r2SCAN+rVV10 run on triclinic CaI2·8H2O (P-1, #2) finished: mean net atomic charge of Ca from Bader analysis = 1.69 e, mean net atomic charge of O from Bader analysis = -1.24 e, mean net atomic charge of H from Bader analysis = 0.60 e, mean net atomic charge of I from Bader analysis = -0.69 e
r2SCAN+rVV10 run on C13H14O5 (P21) finished: Pugh's ratio B/G = 2.20, longitudinal speed of sound = 3.95 km s⁻¹, vt = 2.10 km s⁻¹, average sound velocity = 2.35 km s⁻¹, Debye temperature (ΘD) = 343 K, minimum lattice thermal conductivity κ_min = 1.1 W/(m K)
DFT (LDA) run on trigonal In3PSb2 (P3m1, #156) finished: near-Fermi-level density of states (DOS, window half-width ≈ 0.2 eV) = 0.063 states/eV per atom
DFT-r2SCAN run on monoclinic zirconium manganese silicide ZrMn10Si2 (P21, #4) finished: formation energy = -0.2 eV per atom
r2SCAN + SOC run on spodiosite-type Ca2PO4Cl, free carriers (electrons) finished: Seebeck coefficient at 300 K and a carrier concentration of 1e+18 cm⁻³ = -418 uV/K, Seebeck coefficient at 300 K and a carrier concentration of 1e+19 cm⁻³ = -226 uV/K, Seebeck coefficient at 300 K and a carrier concentration of 1e+20 cm⁻³ = -77 uV/K, Seebeck coefficient at 300 K and a carrier concentration of 1e+21 cm⁻³ = -23 uV/K
Boltzmann equation in r2SCAN+rVV10 run on tetragonal mercury cadmium sulfide HgCdS2 (I-42d, #122), temperature: 300 finished: directionally averaged lattice thermal conductivity κL at 300 K from the r2SCAN phonon BTE = 0.68 W/(m K), minimum over directions of the lattice thermal conductivity κl at 300 K from r2SCAN Boltzmann transport = 0.66 W/(m K), highest-to-lowest directional ratio of lattice thermal conductivity κl at 300 K obtained by solving the BTE with r2SCAN force constants = 1.09, mean relative phonon linewidth at 300 K (dispersion-corrected r2SCAN) = 5.4 %, fraction of the phonon thermal conductivity carried by interband tunneling at 300 K (r2SCAN BTE) = 20.88 %
DFT-r2SCAN run on Sc6Sn2Sb (P-62m) finished: real part of the dielectric constant at a wavelength of 633 nm = 3.6, imaginary part of the dielectric function at 633 nm = 17
DFT-PBEsol run on SnPb5SiO8 (Imm2) finished: formation energy = -1.5 eV per atom
DFT-r2SCAN run on Ca2Au2InGa3 (Cm) finished: C44 = 57.5 GPa, C55 = 45.3 GPa, C66 = 33.4 GPa, C15 = -0.1 GPa, C25 = 2.5 GPa, C35 = 5.2 GPa
DFT-r2SCAN run on cubic magnesium nickel zinc nitride MgNi6ZnN2 (Fm-3m, #225) finished: C11 = 345 GPa, C12 = 131 GPa, C44 = 55.4 GPa
DFT-PBEsol run on rhombohedral rubidium yttrium indium bromide RbYIn2Br6 (R3, #146) finished: frequency of the lowest Γ-point optical mode (negative values denote imaginary frequencies) = 31.97 cm-1, direction-averaged optical dielectric constant = 3.849, n_avg (long-wavelength limit, mean over directions) = 1.962
DFT-r2SCAN run on B1 lithium bromide finished: C11 = 48.1 GPa, C12 = 17.8 GPa, C44 = 21.2 GPa [observed: C11 39.4 GPa (300 K), C12 18.7 GPa (295 K), C44 19.02 GPa (B1, single crystal, 298 K, adiabatic)]